First-principles data

crystal	space group	theory	result	measured
TaRhPt2	No. 123	GGA-PBEsol	lowest optical-branch frequency at the BZ center (negative for an imaginary mode) 97.43 1/cm; isotropically averaged linear thermal expansion coefficient (TEC) at 300 K 7.859 ×10⁻⁶ K⁻¹; Grüneisen parameter at 300 K 2.602; heat capacity at 300 K under constant pressure 98.84 J/(mol K); absolute entropy at 298.15 K 149.44 J/(mol K)	-
ordered SrS0.5Se0.5	No. 166	PET-OMAD-S (machine-learned potential)	lowest optical-branch frequency at the BZ center (negative for an imaginary mode) 101.1 1/cm; isotropically averaged linear thermal expansion coefficient (TEC) at 300 K 12.03 ×10⁻⁶ K⁻¹; linear thermal expansion coefficient perpendicular to the c axis at 300 K 10.61 ×10⁻⁶ K⁻¹; αc at 300 K 14.88 ×10⁻⁶ K⁻¹; Grüneisen parameter at 300 K 1.243; heat capacity at 300 K under constant pressure 48.64 J/(mol K)	-
arsenopyrite (FeAsS)	-	r2SCAN meta-GGA	lowest optical-branch frequency at the BZ center (negative for an imaginary mode) 148.4 1/cm; isotropically averaged linear thermal expansion coefficient (TEC) at 300 K 7.537 ×10⁻⁶ K⁻¹; Grüneisen parameter at 300 K 1.403; heat capacity at 300 K under constant pressure 64.11 J/(mol K); absolute entropy at 298.15 K 61.62 J/(mol K)	linear thermal expansion coefficient = 10.3 10⁻⁶/K (300 to 673 K, in situ synchrotron X-ray diffraction), heat capacity = 68.43 J/(mol K) (298.15 K, calorimetry from 5 K to above 600 K), standard entropy = 68.5 J/(mol K) (arsenopyrite, 298 K)
AlNbO4	No. 13	r2SCAN meta-GGA	lowest optical-branch frequency at the BZ center (negative for an imaginary mode) 156.7 1/cm; isotropically averaged linear thermal expansion coefficient (TEC) at 300 K 4.357 ×10⁻⁶ K⁻¹; Grüneisen parameter at 300 K 0.967; heat capacity at 300 K under constant pressure 104.70 J/(mol K); absolute entropy at 298.15 K 83.10 J/(mol K)	AlNbO4 (C2/m): heat capacity = 98.88 J/(mol K) (polycrystal, 273 K, DSC)
BaCaSi	No. 62	r2SCAN meta-GGA	lowest optical-branch frequency at the BZ center (negative for an imaginary mode) 50.75 1/cm; isotropically averaged linear thermal expansion coefficient (TEC) at 300 K 14.48 ×10⁻⁶ K⁻¹; Grüneisen parameter at 300 K 1.210; heat capacity at 300 K under constant pressure 72.84 J/(mol K); absolute entropy at 298.15 K 117.24 J/(mol K)	-
TaHfWMo	No. 216	GGA-PBEsol	lowest optical-branch frequency at the BZ center (negative for an imaginary mode) 157.9 1/cm; isotropically averaged linear thermal expansion coefficient (TEC) at 300 K 6.535 ×10⁻⁶ K⁻¹; Grüneisen parameter at 300 K 1.764; heat capacity at 300 K under constant pressure 100.00 J/(mol K); absolute entropy at 298.15 K 149.16 J/(mol K)	-
ordered CdS0.5Te0.5	No. 156	GGA-PBEsol	lowest optical-branch frequency at the BZ center (negative for an imaginary mode) 30.22 1/cm; isotropically averaged linear thermal expansion coefficient (TEC) at 300 K 4.397 ×10⁻⁶ K⁻¹; linear thermal expansion coefficient perpendicular to the c axis at 300 K 6.626 ×10⁻⁶ K⁻¹; αc at 300 K -0.060 ×10⁻⁶ K⁻¹; Grüneisen parameter at 300 K 0.472; heat capacity at 300 K under constant pressure 47.82 J/(mol K)	-
SnPtS4	No. 74	r2SCAN meta-GGA	lowest optical-branch frequency at the BZ center (negative for an imaginary mode) 75.02 1/cm; isotropically averaged linear thermal expansion coefficient (TEC) at 300 K 6.087 ×10⁻⁶ K⁻¹; Grüneisen parameter at 300 K 0.552; heat capacity at 300 K under constant pressure 133.62 J/(mol K); absolute entropy at 298.15 K 160.80 J/(mol K)	-